Calculated properties

indium(I) bromide in Fm-3m by r²SCAN+rVV10 → volume 35.1 Å³/atom; vs measured: InBr (Cmcm): volume = 32.67 Å³/atom (diffraction)
wurtzite AlN in P63mc, -2% biaxial strain in the (0001) plane by PBEsol → longitudinal speed of sound in a polycrystal 10.78 km/s, transverse speed of sound in a polycrystal 6.032 km/s, elastic Debye temperature 923.2 K; vs measured: unstrained AlN (P63mc): longitudinal speed of sound = 11 km/s, Debye temperature = 950 K; unstrained AlN (wurtzite, P63mc): transverse speed of sound = 6333 m/s
spinel Tm2CdS4 by r2SCAN (remark: 4f moments left out) → net magnetic moment 0.00 μB/atom
NbCoCuAl in P4mm by PW91 → resistivity times mean free path, ρλ (in the basal plane) 8.822 10⁻¹⁶ Ω m², resistivity times mean free path, ρλ (along c) 26.82 10⁻¹⁶ Ω m²
calcite calcium carbonate in R-3c by PBEsol → lowest optical phonon at the zone centre (negative if imaginary) 99.16 cm⁻¹
CuAu-type InGaP2, +1.5% (001) biaxial strain by PET-OMat-S+D3(BJ) (machine-learned potential) → energy relative to the unstrained cell 3.132 meV/atom, mean in-plane stress, positive in tension 1.460 GPa
sodium thioantimonate in P42/nmc by r2SCAN → formation energy -0.80 eV/atom
CoAuCuIn in F-43m, -2.4% biaxial strain in the (110) plane by LDA → calculated band gap 0.00 eV
TiPtSi in Pnma, +1% (001) biaxial strain by PBEsol → energy relative to the unstrained cell 2.951 meV/atom, mean in-plane stress, positive in tension 3.404 GPa
Sn2(BF4)F3 in C2/c by r2SCAN → highest vibration at Γ, without the longitudinal shift 1085 cm⁻¹, scattering efficiency of the strongest Raman line between 120 and 400 cm⁻¹ 41.8 10⁻⁹ per cm and steradian, scattering efficiency of all the Raman lines between 120 and 400 cm⁻¹, longitudinal ones aside 101.0 10⁻⁹ per cm and steradian, share of the strongest Raman line between 120 and 400 cm⁻¹ in the spectrum's area 25 %
LiY3SiSe6S in P21 by r²SCAN+rVV10 (remark: without LO-TO splitting) → highest zone-center phonon frequency 498 cm-1
1.15 µm of Al2Ga2As3P, doped to 1e15 cm⁻³ by VASP (mBJ) → breakdown voltage 55.3 V, electrons' ionisation threshold 3.14 eV
LaCuPb in P63mc by r2SCAN → formation energy -0.54 eV/atom
diyttrium carbide in R-3m by r2SCAN (remark: without LO-TO splitting) → highest zone-center phonon frequency 401 cm-1
CuZnP in P63mc by r2SCAN → net magnetic moment 0.00 μB/atom
nickel disilicide in Fm-3m, at a pressure of 2 GPa by LDA (remark: without LO-TO splitting) → highest zone-center phonon frequency 341 cm-1
wurtzite InN in P63mc, +3% biaxial strain in the (0001) plane, other dimensions held by PBEsol → lowest optical phonon at the zone centre (negative if imaginary) 88.48 cm⁻¹
Ag3NbS4 in P-43m by HSE06 → calculated least direct gap 2.89 eV
Al2CrO4 in I41/amd, double counting: following, kelvin: 600 by PBEsol+DMFT at 600 K → magnetic ions' share of the states at the poorer edge of the gap by DMFT, taken as 0 if there is no gap or a wide band sets it 82 %, mean lasting moment of the Cr atoms by DMFT 3.9 μB
AlB2-type TiB2 in P6/mmm by r2SCAN → volume 8.5 Å³/atom; vs measured: volume = 8.59 Å³/atom (diffraction)
CsHgCl3 in P3221 by an optimally tuned hybrid (PBE-based) → tuned share of exact exchange at short range 42.8 %, spread of the Wannier function that it's tuned on 1.36 Å²
C in Fd-3m, +1.6% biaxial strain in the (001) plane, other dimensions held by r2SCAN → mean electron effective mass 0.38 m_e; vs measured: unstrained C (diamond, Fd-3m): electron mass = 0.386 m_e (single crystal, conductivity, time-resolved cyclotron resonance)
cubic potassium bismuthide by PBEsol → lowest optical phonon at the zone centre (negative if imaginary) 54.00 cm⁻¹
WRuO4, film with its surfaces parallel to the (010) planes, t_film ≈ 14 Å, surface ∥ parent {110}_tet, S replacing the outermost O by PBEsol → calculated band gap 0.00 eV